[PET-OMAD-S (machine-learned potential)] BaCa4Cd (space group P4/mmm), +3% biaxial strain in the (001) plane, other dimensions held: lowest q = 0 optical phonon frequency ν_opt (minus sign if imaginary) = 36.08 cm-1
[r2SCAN] gallium hafnium sulfide GaHf₄S₈ (space group R3̄m): calculated band gap with SOC = 0.00 eV
[r2SCAN] yttrium palladium boride Y₂Pd₆B (space group R3̄m): EFG tensor eigenvalue V_zz for B = -0.46 ×10²¹ V/m², EFG asymmetry (B) = 0.00, B quadrupolar coupling magnitude = 0.450 MHz, frequency of the uppermost B NQR line = 0.225 MHz
[HSE06 + SOC] silver aluminum tin telluride AgAlSnTe₄ (space group I4̄), mobile electrons: thermoelectric power at 300 K and a carrier density of 1e+18 cm⁻³ = -373 uV/K, thermoelectric power at 300 K and a carrier density of 1e+19 cm⁻³ = -186 uV/K, thermoelectric power at 300 K and a carrier density of 1e+20 cm⁻³ = -58 uV/K, thermoelectric power at 300 K and a carrier density of 1e+21 cm⁻³ = -39 uV/K
[DD-RSH-CAM] Al₂Si₂O₇ (space group C2/c), phosphorus on the silicon site (P_Si): (+1/−1) CTL above the VBM = 7.75 eV, (+1/−1) CTL below the CBM = 1.95 eV
[r2SCAN] intermetallic ScLiZnAl (space group F4̄3m): lowest q = 0 optical phonon frequency ν_opt (minus sign if imaginary) = 197.5 cm-1
[r2SCAN] ScRhF6 (space group R-3): convex hull distance ΔE_hull = 22 meV per atom, cohesive energy = 4.85 eV per atom, D_calc = 4.11 g/cm³
[r2SCAN] intermetallic PuAl₃ (space group R3̄m): density of states at the Fermi level = 0.77 per eV per atom
[r2SCAN] Ag₂BeGeO₄ (space group I4̄) (remark: signs depend on the cell's orientation): clamped-ion electro-optic coefficient r63 = 2.81 pm/V, clamped-ion electro-optic coefficient r41 = 2.91 pm/V, clamped-ion electro-optic coefficient r13 = -0.66 pm/V, clamped-ion electro-optic coefficient r51 = -0.68 pm/V
[r2SCAN] intermetallic Ca₂ZnIn₅ (space group I4/mmm): width of the hyperbolic region = 0.00 eV, mean imaginary dielectric constant ε₂ due to interband transitions at wavelengths of 800 to 2500 nm = 59
[r²SCAN+rVV10] C11H12CuMoN2O9P2 (space group P-1): depth of the other spin channel's band edge below the valence band maximum = 0.31 eV, absolute difference between majority- and minority-spin CBM energies = 0.42 eV
[r2SCAN] β-NaGaO₂: average Na vibrational frequency ω_av = 209 cm-1, average Ga vibrational frequency ω_av = 253 cm-1, average O vibrational frequency ω_av = 450 cm-1
[r2SCAN] HoCoSn (space group Pnma): EFG tensor eigenvalue V_zz for Co = 3.93 ×10²¹ V/m², EFG asymmetry (Co) = 0.36, Co quadrupolar coupling magnitude = 39.9 MHz, frequency of the uppermost Co NQR line = 8.44 MHz, EFG tensor eigenvalue V_zz for Sn = 5.53 ×10²¹ V/m², EFG asymmetry (Sn) = 0.57
[r2SCAN] intermetallic La₅InSn₃ (space group P6₃/mcm): total spin moment (SOC included) = 2.65 μB per formula unit
[r2SCAN] Sc₈SbTe₃ (space group Pm): elastic constant C11 = 135 GPa, elastic constant C12 = 47.1 GPa, elastic constant C13 = 46.0 GPa, elastic constant C22 = 111 GPa, elastic constant C23 = 54.0 GPa, elastic constant C33 = 117 GPa
[r2SCAN] CsH₂PO₂ (space group Pnma): mean Bader atomic volume of cesium = 37.6 Å^3, mean Bader atomic volume of hydrogen = 12.5 Å^3, mean Bader atomic volume of phosphorus = 5.1 Å^3, mean Bader atomic volume of oxygen = 21.1 Å^3
[r²SCAN+rVV10] C₆H₁₆Ag₂Br₄N₂ (space group P2₁/c): band gap pressure coefficient = 12.8 meV/GPa, calculated slope of E_g versus the natural logarithm of volume = -0.21 eV, calculated rate of change of the minimum vertical gap with the natural logarithm of volume = -0.28 eV, bulk modulus = 16.0 GPa
[r²SCAN+rVV10] calcium europium bromide CaEuBr₄ (space group P2/m): in-plane conduction-band effective mass = 0.65 m_e, conduction-band density-of-states effective mass = 0.74 m_e, effective density of states for electrons at T = 300 K = 1.6e+19 per cm³, E(next same-spin CB) − E(lowest CB) = 0.11 eV, opposite-spin CB edge relative to the overall CB minimum = 0.31 eV, hole effective mass m_p* = 27 m_e
[r2SCAN] lead rhodium oxide PbRh₂O₄ (space group Pmmn): volume = 13.7 Å³ per atom
[HISS] CdCN₂ (space group I4̄2d): calculated smallest valence-to-conduction band gap at the same k-point = 4.837 eV
[MS2] Li₂SO₄·H₂O (space group P2₁): volume = 10.3 Å³ per atom [experiment: volume 10.33 Å³/atom (diffraction)]
[r2SCAN] intermetallic BaCu₂Zn₃ (space group P6/mmm): interband contribution to ε_2 at 0.5 eV = 73, interband contribution to ε_2 at 0.75 eV = 42, interband contribution to ε_2 at 1 eV = 35, interband contribution to ε_2 at 1.25 eV = 28, interband contribution to ε_2 at 1.5 eV = 15, interband contribution to ε_2 at 2 eV = 14
[r²SCAN+U] copper cobalt fluoride CuCo₂F₉ (space group C2): average Bader charge of Cu = 1.82 e, average Bader charge of Co = 2.06 e, average Bader charge of F = -0.66 e
[r2SCAN] Li₂MgCrRe₂B₆P₁₂ (110) (space group Cm), no spin (remark: may be polar): surface energy = 1.88 J/m2
[r2SCAN] scandium zirconium nitride Sc₄Zr₃N₈ (space group R3̄m): bulk modulus B = 209 GPa
[r2SCAN] intermetallic CuInSn₄ (space group C2/c): width of the hyperbolic region = 0.00 eV, mean imaginary dielectric constant ε₂ due to interband transitions at wavelengths of 800 to 2500 nm = 94
[r²SCAN with HSE06 band edges] Na₃Cd₂AsO₆ (space group C2/m), sodium vacancy (V_Na), site 4g at 0 0.34 0 (remark: further charges may be stable): number of singly occupied orbitals in the 0 charge state = 1, number of singly occupied orbitals in the -1 charge state = 0.00
[HSE06] Sc2HfVO6 (space group R3): calculated bandgap energy = 2.92 eV
[HSE06] calcium zirconium oxide Ca₂ZrO₄ (space group I4/mmm): volume = 14.4 Å³ per atom
[r2SCAN] Gd₂Sc₂Ge₂C (space group I4/mmm): density of states at the Fermi level = 0.069 per eV per atom
[r²SCAN+U] barium bismuth cobalt oxide BaBi₂Co₂O₈ (space group R3̄): volume = 14.8 Å³ per atom
[LDA] intermetallic FeIr₈ (space group I4/mmm): magnetic moment per atom = 0.17 μB per atom